DFT results

Formula	Symmetry	System	Theory	Remark	Result	measured
KZnPO4	P6_3	-	r2SCAN	-	cell volume per atom 14.6 A^3/atom	KZnPO4 (Pna21): volume 15.30 Å³/atom (diffraction)
MgCdHF3	Cmcm	under 12 GPa pressure	PBE	-	calculated direct gap Eg,dir 5.184 eV	-
Ba5AuGa5	P-6m2	-	r2SCAN	-	calculated density 6.10 g/cc; E_compound − E_competing phases 63 meV/atom; atomization energy per atom 3.03 eV per atom; electronic density of states at the Fermi level N(EF) 0.66 per eV per atom	-
LuYI3Cl3	C2	-	r2SCAN+rVV10	-	formation enthalpy -2.06 eV per atom	-
beta-cristobalite SiO2	I-42d	-	PBEsol	doubtful	direction-averaged CLTE at room temperature 11.52 ppm/°C; basal-plane linear expansion coefficient α⊥ at room temperature 17.81 ppm/°C; linear thermal expansion coefficient parallel to the c axis at room temperature -1.055 ppm/°C	SiO2 (P3221): linear thermal expansion coefficient 7.5 10⁻⁶/K (along c, 298.15 K, fit to critically evaluated published measurements); SiO2 (amorphous, silica glass): linear thermal expansion coefficient 0.55 10⁻⁶/K; SiO2 (quartz, P3121): linear thermal expansion coefficient 13.3 10⁻⁶/K (in the basal plane, 273 to 373 K)
BiGaN2	P-4m2	-	LDA	-	cell volume per atom 15.4 A^3/atom	-
GaAlSe3	Cmc2_1	-	r2SCAN	-	cell volume per atom 23.8 A^3/atom	-
B2 MgAg	-	-	PBEsol	-	electron-phonon-coupling-weighted log-average phonon energy 12.2 meV; electron–phonon coupling constant times mean square phonon energy 72 meV²	-
Sr2HgPb	Fm-3m	-	r2SCAN	-	cell volume per atom 33.2 A^3/atom	-
ordered CuIn0.5Al0.5O2	C2/m	-	SevenNet-0+D3(BJ) (machine-learned potential)	-	formation enthalpy -1.60 eV per atom	-
Si4CH3Br	P3	-	HSE06+D3	-	formation enthalpy -0.19 eV per atom	-
PdC6BiTe	P3m1	-	the learned potential PET-MAD, at its own relaxed structure and not DFT's	-	mean atomic volume of the MLFF-optimized structure 16.40 A^3/atom; MLIP formation energy (MLIP-relaxed structures) -0.057 eV per atom; ML-potential decomposition energy (negative if stable, all structures relaxed with the same potential) 65 meV/atom	-
ordered PbBr0.5Cl1.5	Pmc2_1	-	DD-RSH-CAM with spin-orbit coupling	-	calculated E_gap 4.43 eV	-
MnS	R-3m	+3.6% (0001) biaxial strain	PBEsol	doubtful	average electron effective mass 0.83 m_0	-
NH3F8	R3m	-	BSE on r2SCAN	-	N K-edge XLD 10.301 Mb; BSE core-exciton binding energy of the first N K-edge peak 8.2 eV	-
KNi2ZnF7	Imma	-	PBE+U	-	maximum atom-resolved spin moment 1.840 μ_B	-
TiRuCN	P3m1	fixed TiHfCN cell	WC	-	calculated E_gap 0.00 eV	-
Hf2Pd	I4/mmm	-0.5% (001) biaxial strain	PBEsol	without LO-TO splitting	ω_max(Γ) 173 1/cm	-
BeP2O4F4	C2/c	-	r2SCAN	-	calculated density 2.37 g/cc; E_compound − E_competing phases -37 meV/atom; atomization energy per atom 5.07 eV per atom	-
alpha-Sn	Fd-3m	+1.5% (001) biaxial strain	PBEsol	-	mean density of states in a window of roughly ±0.2 eV centred on EF 0.080 states/eV per atom; GH 21.11 GPa; Hill Young's modulus EH 53.74 GPa; energy difference ΔE with respect to the unstrained lattice 2.453 meV/atom; average in-plane normal stress (+ tensile, − compressive) 0.893 GPa; νH 0.273	unstrained Sn (I41/amd): Young's modulus 44.3 GPa (298 K, commercially pure); unstrained Sn (tetragonal, I41/amd): shear modulus 18.4 GPa, Poisson's ratio 0.33 (298 K)
TaAl2	I4/mmm	-	PBEsol	-	lowest q = 0 optical phonon frequency ν_opt (minus sign if imaginary) 160.6 1/cm	-
BiIBr2	C2/m	-	r2SCAN+D4, averaged at 300 K	-	avg. mh* 1.36 m_0	-
TiAl	P-6m2	-	r2SCAN	-	formation enthalpy -0.28 eV per atom	TiAl (P4/mmm): formation enthalpy -72.81 kJ/mol
MgB2C2	P-3m1	-	r2SCANh	-	formation enthalpy -0.06 eV per atom	-
Cd2Ga3CrO8	R-3m	-	r2SCAN+U	-	cell volume per atom 11.4 A^3/atom	-
wurtsalt ZnZrN2	P3m1	-	DD-r2SCANH with spin-orbit coupling	-	calculated E_gap 3.32 eV	-
PtNiZn2	Pmmm	(110) facet, film thickness 6.4 Å	r2SCAN	-	work function φ 4.96 eV	-
In2AlN3	I-4m2	+3.6% [001] uniaxial strain	PET-OMat-S (machine-learned potential)	-	energy difference ΔE with respect to the unstrained lattice 6.522 meV/atom; uniaxial normal stress (compression negative) 4.323 GPa	-
pašavaite (Pd3Pb2Te2)	-	-	r2SCAN+rVV10	-	cell volume per atom 23.6 A^3/atom	volume 23.04 Å³/atom (diffraction)
ordered HfS1.5Se0.5	Cm	2D sheet, thickness of 3 layers	MACE-MPA-0+D3(BJ) (machine-learned potential)	-	energy of cleavage 0.42 J m⁻²	-
K2NiBr2Cl2	I4/mmm	-	r2SCAN+rVV10	-	calculated density 3.32 g/cc; E_compound − E_competing phases -2 meV/atom; atomization energy per atom 3.38 eV per atom	-
B2AsSb	P-4m2	under 12 GPa pressure	PET-OMat-S (machine-learned potential)	-	cell volume per atom 14.7 A^3/atom	-